HSE06+BSE run on trigonal silver dicyanamide (space group No. 152), +2.25% shear strain between [0001] and [11-20] finished: lowest direct exciton binding energy = 0.634 eV, optical gap (lowest bright exciton) = 3.877 eV, index of refraction n at a wavelength of 589 nm accounting for electron-hole attraction = 2.106
HSE06+BSE run on Cs3TeO4F (space group No. 215), +3% biaxial strain in the (111) plane, other dimensions held finished: lowest direct exciton binding energy = 2.766 eV, optical gap (lowest bright exciton) = 3.343 eV
HSE06+BSE run on strontium peroxide (space group No. 62), +0.5% biaxial strain in the (010) plane finished: lowest direct exciton binding energy = 2.740 eV
HSE06+BSE run on theta-alumina, +1% biaxial strain in the (001) plane finished: lowest direct exciton binding energy = 0.531 eV, optical gap (lowest bright exciton) = 6.137 eV, index of refraction n at a wavelength of 589 nm accounting for electron-hole attraction = 1.768; vs measured: unstrained Al2O3 (R-3c): exciton binding = 0.13 eV (from a model of the critical points, by vacuum ultraviolet spectroscopy); unstrained Al2O3 (corundum, R-3c): refractive index = 1.76 (average value)
HSE06+BSE run on C8H14O4 (space group No. 1), +0.5% biaxial strain in the (010) plane finished: lowest direct exciton binding energy = 4.095 eV, optical gap (lowest bright exciton) = 5.886 eV, index of refraction n at a wavelength of 589 nm accounting for electron-hole attraction = 1.647
HSE06+BSE run on ScAl4N5 (space group Immm), -3.6% biaxial strain in the (001) plane finished: lowest direct exciton binding energy = 0.320 eV, optical gap (lowest bright exciton) = 2.462 eV
G0W0+BSE run on calcium selenite (space group No. 14) finished: lowest direct exciton binding energy = 1.183 eV, optical gap (lowest bright exciton) = 5.305 eV, index of refraction n at a wavelength of 589 nm accounting for electron-hole attraction = 1.941
HSE06+BSE run on aluminum niobate (space group No. 63) finished: lowest direct exciton binding energy = 1.044 eV, optical gap (lowest bright exciton) = 4.587 eV, index of refraction n at a wavelength of 589 nm accounting for electron-hole attraction = 1.974
HSE06+BSE run on Ag2CaPbBr6 (space group No. 146) finished: lowest direct exciton binding energy = 0.626 eV, index of refraction n at a wavelength of 589 nm accounting for electron-hole attraction = 2.226
HSE06+BSE run on calcium oxide (space group No. 216) finished: lowest direct exciton binding energy = 0.748 eV, optical gap (lowest bright exciton) = 4.619 eV, index of refraction n at a wavelength of 589 nm accounting for electron-hole attraction = 1.948; vs measured: CaO (lime, Fm-3m): refractive index = 1.84 (average index)
G0W0+BSE run on C6H2B2Cl2S4 (space group P-1), at 2 GPa finished: lowest direct exciton binding energy = 0.684 eV, optical gap (lowest bright exciton) = 3.904 eV, index of refraction n at a wavelength of 589 nm accounting for electron-hole attraction = 2.073
HSE06+BSE run on SrMg2Si2O7 (space group No. 44) finished: lowest direct exciton binding energy = 0.661 eV, optical gap (lowest bright exciton) = 5.567 eV, index of refraction n at a wavelength of 589 nm accounting for electron-hole attraction = 1.750